Calculated properties

formula; symmetry; case; theory; remark; result
Pb2CdSn3Se6; C2/m; -; r2SCAN; -; lowest optical phonon at the zone centre (negative if imaginary) -36.08 cm⁻¹
C4H10Cl2N10Zn; C2/c; -; r²SCAN+rVV10; -; "mean Bader basin volume (Zn) 12.0 Å³; mean Bader basin volume (C) 6.8 Å³; mean Bader basin volume (N) 13.8 Å³; mean Bader basin volume (H) 3.6 Å³; mean Bader basin volume (Cl) 32.2 Å³"
AlY3; Pm-3m; -; r2SCAN; -; "colour CIELAB (L*) 80; colour CIELAB (a*) 3; colour CIELAB (b*) 11; colour CIELAB (C*) 12"
SiAsTe3; R-3; -; HSE06 + SOC; -; "undoped conductivity over relaxation time (a, 600 K) 0.0016 ×10¹⁸ per Ω m s; undoped conductivity over relaxation time (a, 900 K) 0.051 ×10¹⁸ per Ω m s; undoped conductivity over relaxation time (c, 600 K) 0.00073 ×10¹⁸ per Ω m s; undoped conductivity over relaxation time (c, 900 K) 0.028 ×10¹⁸ per Ω m s"
Al4PtCo5La2; Cmmm; -; PET-OMat-S (machine-learned potential); -; volume 16 Å³ per atom
SnZrF6; P2/c; Sn-on-Zr antisite defect (Sn_Zr); r²SCAN+rVV10 with HSE06 band edges; further charges may be stable; "transition level above valence band (0/-2) 2.82 eV; transition level below conduction band (0/-2) 2.21 eV"
γ-MoBi2O6 (100); -; O termination above a half-occupied layer of O, Mo, 2 Bi, a half-occupied layer of O and 3 O; r2SCAN; -; tensile surface stress averaged over directions -0.2 N/m
Co2IrSi3; P4/mmm; on the lattice of Ru2IrSi3; MACE-MPA-0 (machine-learned potential); -; lowest optical phonon at the zone centre (negative if imaginary) -86.65 cm⁻¹
B4Se4Cl3F; Amm2; -; r²SCAN+D4; -; "hole mass (harmonic mean over directions) 0.782 m_e; energy of mixing from BSeF and BSeCl in the Amm2 structure -2.667 meV/atom"
Ti2CuB2; Cmmm; -; r2SCAN; -; lowest optical phonon at the zone centre (negative if imaginary) 189.2 cm⁻¹
Sn2Ca6Ge; P-62m; -; HSE06; -; "theoretical least direct gap 0.34 eV; theoretical band gap with spin-orbit coupling 0.16 eV; theoretical least direct gap with spin-orbit coupling 0.32 eV"
diamond-cubic Ge; Fd-3m; S on Ge's site next to interstitial F; HSE06; -; "transition level above valence band (+1/-1) 0.74 eV; transition level below conduction band (+1/-1) 0.01 eV"
GaZrPd2; Fm-3m; -; r2SCAN; -; "mean Bader charge (Pd) -0.94 e; mean Bader charge (Zr) 1.74 e; mean Bader charge (Ga) 0.14 e"
GaNiCoNb; F-43m; -; r2SCAN; -; density 8.84 g/cm³
BeCd3O4; Pmn2_1; pH: 7; a Pourbaix diagram (r²SCAN, with tabulated energies of ions and oxides); -; "driving force to decompose in water at pH 7 and 1.23 V 0.26 eV per atom; share of its atoms other than O and H that dissolve or leave as gas at pH 7 and 1.23 V 75 %; volume of the solids with oxygen that it turns into at pH 7 and 1.23 V, over its own 0.1"
Al4IrNi2Co; Pmmm; -; SevenNet-l3i5 (machine-learned potential); -; bulk modulus 182 GPa
Ba5As2; C2/c; -; r²SCAN+rVV10; -; "mean Bader charge (Ba) 0.77 e; mean Bader charge (As) -1.93 e"
InN (0001)A/V2O5 (001) heterojunction; -; -; r²SCAN+rVV10 with HSE06 band edges; -; "valence offset (film less substrate) 1.04 eV; conduction offset (film less substrate) -1.11 eV"
RhZr; Pnma; isolated Mn solute atom; r2SCAN; "it replaces Rh; with a chemical potential of -1.72 eV for the replaced atom"; heat of solution from its element 0.42 eV
Ag3CsSeS; P3m1; -; r²SCAN+rVV10; -; "bulk over shear modulus 1.70; longitudinal sound speed 2.24 km/s; transverse sound speed 1.29 km/s; mean sound speed 1.43 km/s; Debye temperature 137 K; minimum lattice thermal conductivity 0.28 W/(m K)"
K2NaSbSeS3; Cmc21; -; r²SCAN+rVV10; -; static permittivity 8
CoCuBi2O6; P1; -; r²SCAN+U+rVV10; -; density 9.00 g/cm³
Sr2BN2F; Pnma; temperature: 600 K; r2SCAN; -; "lattice thermal conductivity within one 100 nm grain (a) 1.2 W/(m K); lattice thermal conductivity within one 100 nm grain (b) 1.9 W/(m K); lattice thermal conductivity within one 100 nm grain (c) 1.0 W/(m K)"
PuHSe; P-6m2; -; HSE06; -; theoretical least direct gap 1.29 eV